First-principles data

[rVV10] gadolinium tritelluride (GdTe3) (space group Cmcm), sheet, 2 layers (remark: doubtful): cleavage energy = 0.55 J/m2
[r2SCAN] Ca2Zn7 (space group R-3m): width of hyperbolic range = 0.00 eV, mean interband ε2 from 800 to 2500 nm = 46
[r2SCAN with spin–orbit coupling] Y4Al2O9 (space group P21/c), holes (remark: The holes are so heavy that they may hop rather than move in bands, which the calculation assumes): highest power factor over relaxation time (300 K) = 7.2 ×10¹⁰ W/(m K² s), highest power factor over relaxation time (600 K) = 7.6 ×10¹⁰ W/(m K² s), highest power factor over relaxation time (900 K) = 7.1 ×10¹⁰ W/(m K² s)
[rSCAN] zirconium trialuminide (Al3Zr) (space group P4/mmm), on the lattice of Mg3Zr: density of states within about 0.2 eV of the Fermi level = 0.750 states/eV per atom, mean Fermi velocity = 4.395 10⁵ m/s
[r2SCAN] NaIr4P12 (space group Im-3): interband ε2 (3 eV) = 8.6, interband ε2 (5 eV) = 17
[r2SCAN+rVV10] Cs3GaSe3 (space group P2_1/c), at 300 K: median free path (heat carriers) = 8.3 nm, median speed (heat carriers) = 1.1 km/s, median lifetime (heat carriers) = 5.3 ps
[r2SCAN] Lu3CuO6 (1 -1 0) (space group P-1), top layer O, then O and O: calculated gap at face = 0.64 eV
[r2SCAN+rVV10] Fr2TaOCl5 (space group I4mm): electron density of states mass = 2.5 m_e, effective density of conduction states at 300 K = 9.7e+19 per cm³, distance to the next conduction band = 1.55 eV, hole mass = 3.4 m_e, hole density of states mass = 6.5 m_e, effective density of valence states at 300 K = 4.2e+20 per cm³
[r2SCAN+rVV10] erbium aluminum garnet (Er3Al5O12) (space group Ia-3d): volume = 10.5 Å³/atom; vs observed: volume 10.72 Å³/atom (102 K, diffraction)
[HSE06 with spin–orbit coupling] SrAg2Se2 (space group P-3m1), holes: Seebeck coefficient at 600 K (doping 1e+18 per cm³) = 614 μV/K, Seebeck coefficient at 600 K (doping 1e+19 per cm³) = 419 μV/K, Seebeck coefficient at 600 K (doping 1e+20 per cm³) = 241 μV/K, Seebeck coefficient at 600 K (doping 1e+21 per cm³) = 98 μV/K
[r2SCAN] MnPdAu (space group Cm): calculated band gap with spin-orbit coupling = 0.00 eV
[r2SCAN with spin–orbit coupling] Cu2HgI3Br (space group Cm): valence split off energy = 0.32 eV, valence spin splitting = 14 meV, valence spin splitting coefficient α = 0.45 eV Å, conduction spin splitting = 16 meV, conduction spin splitting coefficient α = 0.52 eV Å
[r2SCAN] Fe4Ni3Si (space group Immm): field gradient Vzz (Si) = -0.71 ×10²¹ V/m², field gradient's asymmetry (Si) = 0.48
[r2SCAN] CaSc2Zn9 (space group R-3m): mean Bader charge (Ca) = 1.36 e, mean Bader charge (Sc) = 1.47 e, mean Bader charge (Zn) = -0.48 e
[rMS-RPBEl] Ti2STe3 (space group Pm), sheet, 1 layer (remark: doubtful): work function = 4.78 eV
[r2SCAN] Au2Ga3Al (space group P-4m2): interband ε2 (0.5 eV) = 52, interband ε2 (0.75 eV) = 33, interband ε2 (1 eV) = 25, interband ε2 (1.25 eV) = 19, interband ε2 (1.5 eV) = 12, interband ε2 (2 eV) = 12